Computed values

According to r2SCAN + spin-orbit coupling, tetragonal Ag2 Cu1 S4 Sb1 (I-42m) (remark: The undoped crystal's own electrons and holes change the coefficient by 10 μV/K or more up to 10¹⁹ per cm³ at 300 K, up to 10²⁰ at 600 K and up to 10²⁰ at 900 K, and the second set's often at heavier doping and lower temperature too. Those values, of which some even have their sign reversed, hang on the gap, and on giving electrons and holes the same relaxation time. r2SCAN usually makes a gap too narrow. HSE06 gives these bands a gap of 0.68 eV) has an undoped Seebeck coefficient at room temperature of -59 μV/K, an undoped Seebeck coefficient at 600 K of -59 μV/K and an undoped Seebeck coefficient at 900 K of -61 μV/K. At the hybrid DFT (HSE06) level, a neutral Zn vacancy (site 1 of 4) in trigonal Ca3 Sr1 Zn8 (P3m1) (cell size N_atoms = 36) shows a density of states within about 0.4 eV of the Fermi energy of 0.408 states/eV per atom. At the hybrid DFT (HSE06) level, trigonal As6 I2 Mg1 O18 Sr3 (P3) shows a calculated electronic band gap of 1.00 eV. According to r2SCAN+U, tetragonal Al1 Cr1 Mo1 O6 (P42nm) has a largest sphere-integrated spin magnetic moment of 2.36 μB, a splitting between spin-up and spin-down bands averaged over the top 1 eV of filled states of 0.074 eV, an average spin splitting within 1 eV above the conduction band minimum of 0.054 eV and an E(best non-AM order) − E(best AM order) of 0.0 meV per magnetic atom. At the r2SCAN+rVV10 level, monoclinic Ga2 In1 Te3 (C2/m) shows a magnetic moment per atom of 0.00 μB/atom. At the RPA+ on r2SCAN's orbitals level, interstitial F (F_i) diffusion in Ga1 N1 (wurtzite, singly negative) (remark: this method missed its lab check) shows a migration energy barrier in the [0 0 1] direction of 2.05 eV. At the DFT (r2SCAN) level, the (011) surface of Ba2Ca(HPO4)2(H2PO4)2 (P21/c) (ending in BaHO2 over HO) shows a position of filled surface states above the valence band edge of 0.20 eV, an offset of the empty surface band minimum below the bulk CBM of 0.46 eV and an average surface stress (fxx + fyy)/2 (positive in tension) of 0.6 N/m. At the v2-sregTM level, the (010) CuMoO4-III surface (P-1) (14.5 Å thin film) (remark: not the ground state) shows a surface ionization potential of 6.84 eV. According to r2SCAN+U+rVV10, rhombohedral Co3 Mn1 O8 (R-3m) has a mean onsite force constant of the cobalt atoms of 528 N/m, a mean onsite force constant of the manganese atoms of 444 N/m and a mean onsite force constant of the oxygen atoms of 255 N/m. According to r2SCAN+U, orthorhombic O6 V1 Y3 (Cmc21) (at a temperature of 300 K) has a κL along a of 4.5 W m-1 K-1, a lattice contribution to the b-axis thermal conductivity of 4.2 W m-1 K-1 and a lattice thermal conductivity along the c axis of 5.2 W m-1 K-1. At the PET-OMAD-S (machine-learned potential) level, B2 RuGa (Pm-3m) (-1.5% biaxial strain in the (001) plane) shows an average volume per atom of 13.2 Å3/atom. As measured, unstrained RuGa (Pm-3m) has a volume of 13.64 Å³/atom (diffraction). According to r2SCAN with HSE06 band edges, crystalline W3Mo in contact with amorphous ZrO2, interfacial oxygen 4.5 nm⁻² (remark: a learned potential made the glass; doubtful) has a hole barrier height of 3.756 eV. At the DFT (r2SCAN) level, cubic Mg1 Ni4 Yb1 (F-43m) shows a modulus of the Yb atomic spin moment with SO coupling of 0.27 μB, a modulus of the Ni atomic spin moment with SO coupling of 0.36 μB and a net spin magnetisation including spin-orbit coupling of 1.50 μB per formula unit. At the r2SCAN+rVV10 level, amorphous Al79La14B7 oxynitride with 10% N (remark: a learned potential made the glass) shows a longitudinal sound velocity of 6.74 km s⁻¹ and a transverse acoustic velocity of 3.63 km s⁻¹. At the DFT (r2SCAN) level, tetragonal Mg30 O32 Sr1 Zn1 (P4/mmm) shows an E_above_hull of 46 meV/atom, an E_coh of 5.16 eV atom⁻¹ and a mass density of 3.77 g/cm³. According to hybrid DFT (HSE06), a random solid solution of GeSe0.067Te0.933 (R3m) has a calculated band gap in the presence of spin-orbit coupling of 0.66 eV, a calculated direct band gap of 0.95 eV and a calculated bowing parameter b of the energy gap of -0.29 eV.